Simulation summary

We ran LDA on PtLi8 in I4/mmm (remark: doubtful: it includes the strain energy of another functional's geometry) and found that its formation energy is -0.17 eV per atom.
We ran GGA-PBEsol on B-divanadium pentoxide and found that its formation energy is -2.30 eV per atom. Experimentally, V2O5 (Pmmn) has a formation enthalpy of -373 kcal/mol (298 K).
When orthorhombic ZrAu<sub>2</sub>Zn<sub>8</sub> in Immm is calculated with r²SCAN, the formation energy is -0.17 eV per atom.
We ran r²SCAN on orthorhombic potassium metatitanate (K<sub>2</sub>TiO<sub>3</sub>) in Imm2 and found that its formation energy is -2.57 eV per atom. In the lab, K2TiO3 (Cmcm) shows a formation enthalpy of -1610 kJ/mol.
When orthorhombic Ca<sub>2</sub>TaTe<sub>4</sub> in Immm is calculated with r²SCAN, the formation energy is -0.98 eV per atom.
We ran HSE on α-PbO2-type SnO2 in Pbcn and found that its formation energy is -1.71 eV per atom. In the lab, SnO2 (rutile, P42/mnm) shows a formation enthalpy of -138.8 kcal/mol.
When Y2MoRu3 in R-3m is calculated with r²SCAN, the formation energy is -0.29 eV per atom.
We ran PET-MAD-S 1.6 (machine-learned potential) on FrTl2NbSe2S2 in Fmm2 and found that its formation energy is -0.99 eV per atom.
We ran r2SCAN+U+rVV10 on PbMnCl6 in C2/c and found that its formation energy is -1.13 eV per atom.
We ran r2SCAN+rVV10 on monoclinic CsRbAg<sub>2</sub>PdTe<sub>3</sub> in P2<sub>1</sub>/m and found that its formation energy is -0.62 eV per atom.
We ran r²SCAN on half-Heusler TiIrSb and found that its formation energy is -0.96 eV per atom.
We ran TPSS on hexagonal TaTiCN in P-6m2 and found that its formation energy is -0.82 eV per atom.
When monoclinic AgAsSe in P2<sub>1</sub> is calculated with r²SCAN, the formation energy is -0.04 eV per atom.
When monoclinic TlHPO<sub>3</sub> in P2<sub>1</sub>/c is calculated with r2SCAN+rVV10, the formation energy is -1.65 eV per atom.
We ran r²SCAN on Sr3UO6 in P21/c and found that its formation energy is -3.35 eV per atom. As measured, Sr3UO6 (P21) has a formation enthalpy of -3263.1 kJ/mol (298 K, from dissolution in 6.00 M HNO3, solution calorimetry).
When monoclinic RbNa<sub>2</sub>YI<sub>6</sub> in C2 is calculated with r2SCAN+rVV10, the formation energy is -1.55 eV per atom.
We ran r²SCAN on beta-disodium disulfide and found that its formation energy is -1.03 eV per atom. Experiment gives NaS (P63/mmc) a formation enthalpy of -398 kJ/mol for Na2S2 (powder, 298.15 K, experimental value quoted from the National Bureau of Standards tables).
When CaHf4Pd5 in P4/mmm is calculated with r²SCAN, the formation energy is -0.64 eV per atom.
When triclinic CH<sub>8</sub>N<sub>10</sub> in P-1 is calculated with r2SCAN+rVV10, the formation energy is 0.02 eV per atom.
When Sc2Cr3Si4 in P41212 is calculated with r²SCAN, the formation energy is -0.53 eV per atom.
When monoclinic Pb<sub>5</sub>InBr<sub>11</sub> in C2/m is calculated with r2SCAN+rVV10, the formation energy is -0.94 eV per atom.
We ran TM on tetragonal RuRh<sub>3</sub>Sn<sub>8</sub> in P422 and found that its formation energy is -0.52 eV per atom.
When Ca4SbTe2Cl in I4/mmm is calculated with PET-OMAD-S (machine-learned potential), the formation energy is -1.59 eV per atom.
When trigonal calcium diiodide (CaI<sub>2</sub>) in P-3m1 (structure relaxed with r2SCAN+rVV10) is calculated with RPA, the formation energy is -1.87 eV per atom. In experiments on it, the formation enthalpy is -127.8 kcal/mol, or -1.847 eV/atom (CdI2 type, 298 K).